[lab-measured] NaNbO3 (R-3, powder): Enthalpy of ilmenite LiNbO3 (all Na replaced by Li, x = 1 end of Na1-xLixNbO3) above the stable lithium-niobate-type LiNbO3, per mole of formula units; positive means the ilmenite is metastable (uncertainty 4.1 kJ/mol): value = 9.8 kJ/mol